HSE06 hybrid DFT predicts that a (1 1 0)-oriented surface of monoclinic Nd3Si2S8Br in C2/c, No. 15 (terminated by a half layer of Br over Nd, from the bulk band edges) (remark: 4f levels left out) has a surface electron affinity (EA) of 3.26 eV.
r2SCAN meta-GGA predicts that BaRhZnGa2 in P4/mmm has a L* (CIELAB colour) of 74, an a* of 0.00, a b* of -5 and a C* value in CIELAB color space of 5.
r2SCAN meta-GGA predicts that tetragonal GaInLi2Te4 in I-42m, No. 121 has a V/N of 31.3 Å3/atom.
r2SCAN+U predicts that CaCoFeF6 in P42nm has an EFG tensor eigenvalue Vzz for Ca of 2.64 ×10²¹ V/m², an EFG asymmetry (Ca) of 0.32, a Ca NQCC (absolute value) of 2.60 MHz, a highest Ca NQR frequency of 0.552 MHz, an EFG tensor eigenvalue Vzz for Co of -9.49 ×10²¹ V/m² and an EFG asymmetry (Co) of 0.06.
r2SCAN+U predicts that orthorhombic CrLaO3 in Pnma, No. 62 has an E_hull of 0.0 meV/atom and a density of 6.73 g/cc. As measured, CrLaO3 (Pnma) has a density of 6.7 g/cm³.
r2SCAN meta-GGA predicts that monoclinic NpThNa2N4 in P2/m, No. 10 has a density-of-states mass of conduction electrons of 2.0 m_e, a NC (300 K) of 7.1e+19 cm⁻³, an E(next same-spin CB) − E(lowest CB) of 0.09 eV, a hole effective mass of 1.6 m_e, a hole density-of-states effective mass of 2.3 m_e and an effective density of states at the valence band edge at 300 K of 8.5e+19 cm⁻³.
r2SCAN meta-GGA predicts that Ta2Nb2CN3 in Cm (-1% uniaxial strain along [100]) has a density of states N(E) averaged over approximately EF ± 0.2 eV of 0.313 states/eV per atom, an energy relative to the unstrained structure of 1.870 meV/atom and a uniaxial tensile stress (negative in compression) of -5.460 GPa.
r2SCAN+rVV10 with HSE06 band edges predicts that the point defect V_Se in tetragonal BeCd4Se5 in I-4, No. 82 (2c site (0, 0.5, 0.25)) has a ZPL for capture of a valence-band hole (initial charge state +1) of 1.36 eV, an average phonon energy for hole capture in charge state +1 of 11 meV and a classical activation energy for non-radiative capture of a hole by the defect with charge +1 of 0.03 eV.
HSE06 hybrid DFT gives monoclinic HfTe5 in Cm, No. 8 a calculated direct band gap of 0.87 eV, a calculated Eg^SOC of 0.26 eV and a calculated smallest direct gap including spin–orbit coupling (SOC) of 0.50 eV. Measurements on HfTe5 (Cmcm) find a band gap of 0.01 eV (single crystal, 15 K, ARPES) and a band gap of 0.01 eV (single crystal, 4.2 K, magneto-infrared Landau level spectroscopy).
r2SCAN meta-GGA gives Na3Hg2PdO6 in C2/m a calculated bandgap energy of 0.00 eV.
r2SCAN+rVV10 with HSE06 band edges gives the point defect Al_P in orthorhombic AlSr3P3 in Cmce, No. 64 (8f (0, 0.21, 0.4)) a (+4/+3) charge transition level above the VBM of 0.09 eV, a (+4/+3) charge transition level below the CBM of 1.71 eV, a (+1/0) charge transition level above the VBM of 0.76 eV, a (+1/0) charge transition level below the CBM of 1.04 eV, a (0/-1) charge transition level above the VBM of 1.23 eV and a (0/-1) charge transition level below the CBM of 0.56 eV.
TASK gives BaFeSeO6 in P312 (remark: doubtful) a mh* (harmonic average over directions) of 3.184 m_e.
r2SCAN+U predicts that orthorhombic InFeBa2O5 in Imma, No. 74 has a Fe–O nearest-neighbor distance of 1.85 angstrom, an In–O nearest-neighbor distance of 2.14 angstrom and a Ba–O nearest-neighbor distance of 2.63 angstrom.
r2SCAN meta-GGA gives tetragonal Pt2CoTi3 in P4/mmm, No. 123 a calculated Eg^SOC of 0.00 eV.
r2SCAN meta-GGA predicts that Ba6Mg7F26 in Immm (at 300 K) has an a-axis phonon thermal conductivity κph of 1.4 W/m·K, a lattice thermal conductivity along the b axis of 1.0 W/m·K and a lattice thermal conductivity along [001] of 0.94 W/m·K.
r2SCAN meta-GGA gives tetragonal Au5Cu4Mn in P4/mmm, No. 123 a Mn 3d PDOS at EF (states/eV/Mn atom) of 0.31, a Cu 3d PDOS at EF (states/eV/Cu atom) of 0.10 and an Au 5d PDOS at EF (states/eV/Au atom) of 0.076.